DFT results

Compound; Symmetry; System; Method; Remark; Result; measured
L12 VPd3; -; -; r2SCAN; not the ground state; volume per atom 14.6 Å³ per atom; VPd3 (I4/mmm): volume = 14.34 Å³/atom (diffraction)
alpha-Ti; P6_3/mmc; -; optB88-vdW; -; "aggregate shear modulus 45.3 GPa; effective isotropic Young modulus Y 120 GPa; orientation-averaged Poisson's ratio 0.326; elastic stiffness constant C11 179 GPa; elastic stiffness constant C12 83.1 GPa; elastic stiffness constant C13 81.7 GPa"; shear modulus = 44 GPa (hexagonal), Young's modulus = 110 GPa (approximate), Poisson's ratio = 0.34 (>99% purity), C11 = 160 GPa (experimental value quoted from Landolt-Börnstein), C12 = 90 GPa (single crystal), C13 = 69 GPa (α, hexagonal close-packed, single crystal, 298 K, adiabatic)
monoclinic Ni3P2; C2/m; -; r2SCAN; -; bulk modulus 180 GPa; -
Tl3Ce2ScS6; C2/m; -; r2SCAN+rVV10; One compound that might be among its lowest competing phases, Ce3ScS6 (structure by analogy, space group Pnnm, with 40 atoms in its primitive cell), went uncalculated, so the energy above the hull may be too low; E above hull 19 meV atom⁻¹; -
orthorhombic MgIn2S4; Pnma; -; r2SCAN; -; "In–S nearest-neighbor distance 2.42 Å; Mg–S nearest-neighbor distance 2.56 Å"; -
Sn2TaS2; P63/mmc; -; HSE06; -; calculated band gap including spin-orbit coupling 0.00 eV; -
monoclinic RbPO3; P2_1/c; hole-type charge carriers; r2SCAN + SOC; The holes are so heavy that they may hop rather than move in bands, which the calculation assumes; "Seebeck coefficient S at T = 600 K and doping concentration 1e+18 cm⁻³ 812 μV/K; Seebeck coefficient S at T = 600 K and doping concentration 1e+19 cm⁻³ 614 μV/K; Seebeck coefficient S at T = 600 K and doping concentration 1e+20 cm⁻³ 416 μV/K; Seebeck coefficient S at T = 600 K and doping concentration 1e+21 cm⁻³ 217 μV/K"; -
CaMoN3; C2/m; -; r2SCAN; -; conduction-band effective mass 2.80 m_e; -
fcc Ho; -; -; r2SCAN; -; "interband imaginary permittivity ε″ at 0.5 eV 34; interband imaginary permittivity ε″ at 0.75 eV 30; interband imaginary permittivity ε″ at 1 eV 25; interband imaginary permittivity ε″ at 1.25 eV 25; interband imaginary permittivity ε″ at 1.5 eV 23; interband imaginary permittivity ε″ at 2 eV 17"; -
CsYIn2Cl6; R3; -; r2SCAN+rVV10 shifted to the HSE06 gap; -; "E_onset (direct absorption, α = 1/μm) 4.45 eV; calculated excess of the optical onset over the energy gap 0.18 eV; E_onset (direct absorption, α = 10/μm) 4.47 eV; optical absorption coefficient for vertical transitions at a wavelength of 589 nm 0.00 per μm; photovoltaic efficiency limit of a 0.5 μm film from direct optical transitions 0.0 %"; -
triclinic Al4SeS3Cl4; P1; -; vdW-DF-cx; doubtful: it includes the strain energy of another functional's geometry; formation enthalpy -1.35 eV per atom; -
hexagonal Sc3Rh2Ga3Ge; P-62m; -; r2SCAN; -; "magnitude of CQ(Ge) 8.30 MHz; position of the highest-frequency peak in the germanium NQR spectrum 1.38 MHz"; -
cubic LaYZnIn; F-43m; -; r2SCAN; -; "3d-projected electron count per Zn site in the occupied bands 10; DOS-weighted average of E − EF over occupied Zn 3d states -7.16 eV; 5s-projected electron count per In site in the occupied bands 1.2; DOS-weighted average of E − EF over occupied In 5s states -5.50 eV; 5p-projected electron count per In site in the occupied bands 2.5; DOS-weighted average of E − EF over occupied In 5p states -1.52 eV"; -
melt-quenched amorphous Al-doped SiO2 (18 cation % Al); -; -; r2SCAN+rVV10; "a learned potential made the glass; this method failed its lab check; its conductivities tend to be low"; "κAF(100 K) 0.464 W m-1 K-1; κAF(150 K) 0.649 W m-1 K-1; κAF(200 K) 0.778 W m-1 K-1; κAF(250 K) 0.872 W m-1 K-1; κAF(400 K) 1.04 W m-1 K-1; κAF(500 K) 1.10 W m-1 K-1"; -
tetragonal Fe5Co3; P4/mmm; -; PBEsol+DMFT; -; "maximum long-time d-shell magnetic moment in the paramagnetic phase 2.159 Bohr magnetons; max. d-shell μ_inst 2.530 Bohr magnetons"; -
tetragonal Ca5Si2Bi; I4/mcm; -; r2SCAN; -; "silicon electric field gradient (Vzz) 4.06 ×10²¹ V/m²; Si quadrupolar asymmetry parameter ηQ 0.15; bismuth electric field gradient (Vzz) 10.0 ×10²¹ V/m²; Bi quadrupolar asymmetry parameter ηQ 0.00; magnitude of CQ(Bi) 102 MHz; position of the highest-frequency peak in the bismuth NQR spectrum 17.1 MHz"; -
tetragonal ordered PbZr0.5Ti0.5O3; P4mm; -; r2SCAN; -; "refractive index for light polarized perpendicular to the c axis 2.425; refractive index for polarisation parallel to the c-axis 2.358"; PbZr0.5Ti0.5O3 (alloy, P4mm): refractive index = 2.54 (film, ellipsometry at 633 nm)
monoclinic ordered Y2CoIn0.5Ga1.5; Cm; -; PBEsol; -; density of states within about 0.2 eV of the Fermi energy 0.750 states/eV per atom; -
tetragonal CaLaSeS; P4mm; -; HSE06; -; formation enthalpy -2.21 eV per atom; -
monoclinic ordered Sn0.5Si0.125Ge0.375; Cm; uniaxially strained by +1% along [001], zero transverse strain; r2SCAN; -; min. optical phonon freq. at Γ (imag. as negative) 41.84 cm-1; -
orthorhombic FeTe; Cmme; -; r2SCAN+rVV10; -; "E above hull 0.0 meV atom⁻¹; cohesive energy 3.82 eV per atom; ρ 6.06 g/cc; spin-orbit-corrected formation energy per atom -0.095 eV per atom"; FeTe (P4/nmm): cohesive energy = 650 kJ/mol (heats of formation), density = 6.8 g/cm³
hexagonal W3Ni3BP2; P-62m; -; r2SCAN; -; "shear modulus G 107 GPa; Young modulus 286 GPa"; -
tetragonal CaMn4Ge6; I-42m; -; PBEsol+DMFT; -; "maximum long-time d-shell magnetic moment in the paramagnetic phase 1.251 Bohr magnetons; max. d-shell μ_inst 2.253 Bohr magnetons; quasiparticle mass renormalization 2.482"; -
Cu2ZnSiTe3S; Cm; (11-1) surface, ending in Cu over Te, from the bulk band edges; r2SCAN; -; CBM depth below vacuum 4.50 eV; -